r²SCAN predicts that cubic AlTi7 (#225) has a heat of formation of -0.06 eV per atom.
HSE06 + spin-orbit coupling gives a Ge/Si1−xSnx (x = 0.125) heterostructure (substrate: Ge(001)) a conduction band offset ΔEc (positive if lower in Ge) of -0.484 eV and a theoretical band gap Eg of Ge of 0.716 eV.
PBEsol predicts that tetragonal Br2Cl4Cs2Hf (#139) has a theoretical Eg of 3.58 eV.
HSE06 predicts that a La-site vacancy in orthorhombic AgLaSSe2Sr (#63) (remark: further charges may be stable) has a charge-state transition level (+/0) referenced to the VBM of 0.93 eV, a donor ionization energy (+/0) of 1.38 eV, a charge-state transition level (0/3−) referenced to the VBM of 0.95 eV and a charge-state transition level (0/3−) under the CBM of 1.36 eV.
HSE06 gives La incorporated on the Y site in melt-quenched amorphous Y2O3 (mean value for the sites sampled) (remark: this method missed its lab check; a learned potential made the glass; only 1 of 6 sites gave a value) a vertical charge transition level above the VBM, charge 0 to +1 of -0.26 eV, a 0 → +1 charge transition level below the conduction band bottom, atoms fixed in the relaxed structure of charge state 0 of 5.56 eV, a vertical charge transition level above the VBM, charge -1 to 0 of 3.68 eV and a -1 → 0 charge transition level below the conduction band bottom, atoms fixed in the relaxed structure of charge state -1 of 1.54 eV.
TM predicts that L21 Co2GeMn (+1% biaxial strain parallel to (111)) has a net magnetic moment μ of 1.25 μ_B/atom. As measured, unstrained Co2GeMn (Fm-3m) has a saturation moment per atom of 1.267 μB (5 K, SQUID magnetometry).
HSE06 gives O incorporated on the Sb sublattice in orthorhombic ordered Ga0.2Al0.8Sb (#44) (Wyckoff 4d, x = 0, y = 0.1, z = 0.75) (remark: further charges may be stable) a charge-state transition level (+/−) referenced to the VBM of 0.65 eV and a charge-state transition level (+/−) under the CBM of 0.95 eV.
r2SCAN with HSE06 band edges gives an Y interstitial in orthorhombic AlO6Y3 (#36) a zero-phonon line for hole capture in charge state +2 of 4.37 eV, a lattice relaxation energy for hole capture by the +2 charge state of 0.88 eV, an average phonon energy ⟨ħω⟩ for hole trapping at a defect of charge +2 of 61 meV, a S (Huang–Rhys, lower bound) for h⁺ capture at q = +2 of 14.5, a classical barrier for nonradiative hole capture in charge state +2 of 3.43 eV and a vertical emission energy for radiative hole capture by the +2 state of 3.48 eV.
r2SCAN+U predicts that tetragonal FeMgO4Rh (#91) has a vibrational Helmholtz energy A_vib at 50 K of 71 meV per atom, a vibrational Helmholtz energy A_vib at 100 K of 71 meV per atom, a vibrational Helmholtz energy A_vib at 200 K of 64 meV per atom, a vibrational Helmholtz energy A_vib at 298 K of 51 meV per atom, a vibrational Helmholtz energy A_vib at 600 K of -25 meV per atom and a vibrational Helmholtz energy A_vib at 1000 K of -180 meV per atom.
r2SCAN+rVV10 gives Tl2AgRuCl6 (C2/m) a heat of formation of -0.97 eV per atom.
r2SCAN+rVV10 with HSE06 band edges predicts that CuGaO2(01-12) covered by CdSnP2(100) has a valence band offset ΔEv (positive if lower in CuGaO2) of 0.451 eV and a conduction band offset ΔEc (positive if lower in CuGaO2) of -0.790 eV.
r²SCAN predicts that orthorhombic BaInNi2 (#51) has a plasma frequency ωp of 3.70 eV, an rms electron group velocity at EF of 3.87 ×10⁵ m/s, a resistivity–mean free path product (ρλ) of 14.9 ×10⁻¹⁶ Ω m², a minimum plasma frequency of 3.42 eV, an ωp,max of 4.14 eV and a ρ0λ along the best axis of 12.0 ×10⁻¹⁶ Ω m².